Computed values

| formula | space group | case | functional | remark | result | experimental value |
|---|---|---|---|---|---|---|
| HfIn2Cl6 | Fm-3m, no. 225 | temperature: 600, doping: 21 | r2SCAN's bands with HSE06's correction to the gap (without spin-orbit coupling) | - | calculated energy gap E_g of the underlying band structure (overlap taken as negative) 4.11 eV | - |
| RuTiF8 | P2_1/c, no. 14 | - | r2SCAN+U | - | volume per atom 13.1 Å³ per atom | - |
| CoAgAl3 | P3m1 | - | PBEsol | - | density 5.444 g cm⁻³; average nearest-neighbor distance ⟨d_NN⟩ 2.472 Å; unit cell dimension a 4.137 Å; cell parameter along the c axis 5.097 Å; ⟨d⟩ from the Ag site to its 11 NNs 2.690 Å | - |
| hexagonal magnesium diboride | - | - | r2SCAN | - | electrical resistivity of a square nanowire 8 nm wide at room temperature (r2SCAN) 17.6 μΩ·cm | - |
| Au4ThCs | P6/mmm, no. 191 | wavelength: 633, thickness: 10 | r2SCAN | - | lowest principal plasma energy 0.94 eV; reflectance (633 nm) 50 %; negative of the ratio of the real to the imaginary part of the permittivity at 633 nm 0.41; L* value 74; a* value -2; b* 14 | - |
| CdNa2O2 | C2/c, no. 15 | - | DD-r2SCANH with spin-orbit coupling | - | calculated band gap 3.46 eV | - |
| L21 SnPt2Sc | - | - | PBEsol | - | volume per atom 17.4 Å³ per atom | volume = 17.28 Å³/atom (diffraction) |
| ordered Hg0.5Zn0.5Se | P-4m2, no. 115 | - | r2SCANh | - | total magnetic moment per atom 0.00 μB per atom | - |
| Cr3Ru5As4 | Pm | - | PBE | - | density 9.11 g cm⁻³; ΔE vs. competing phases 84 meV/atom; atomisation energy per atom 4.94 eV/atom; N(E_F) 0.37 per eV per atom | - |
| MoNbN2 | P-6m2, no. 187 | neutral Nb vacancy, 36-atom cell, from the pure elements | PBE | doubtful: it includes the strain energy of another functional's geometry | defect formation energy 0.08 eV | - |
| BGa2AlN4 | P-42m, no. 111 | - | PBEsol | - | K_0 226 GPa | - |
| K4H2Cl | R-3m, no. 166 | - | r2SCAN+rVV10 | - | total magnetic moment per atom 0.00 μB per atom | - |
| In2PN | P-4m2 | - | PBEsol | - | single-crystal elastic constant C44 43.38 GPa; isotropic Poisson ratio (VRH) 0.330; empirical-model Hv 5.325 GPa; aggregate compressional wave velocity V_P 4.926 km/s; transverse acoustic velocity v_T in polycrystalline form 2.483 km/s; elastic Debye temperature θ_D 305.7 K | - |
| ordered CsIn0.5Ga0.5H2 | P2_1/m, no. 11 | - | DD-r2SCANH with spin-orbit coupling | - | calculated band gap 1.41 eV | - |
| LuOHBr2 | P2_1/m, no. 11 | - | r2SCAN+D4 | - | volume per atom 19.5 Å³ per atom | - |
| bismuth scandate (BiScO3) | R-3c, no. 167 | - | the learned potential PET-MAD, at its own relaxed structure and not DFT's | - | V (MLIP-relaxed) 13.12 Å³ per atom; E_form (relaxed and evaluated with an ML potential) -2.474 eV/atom; MLIP hull distance at the MLIP-optimized geometry 106 meV/atom | - |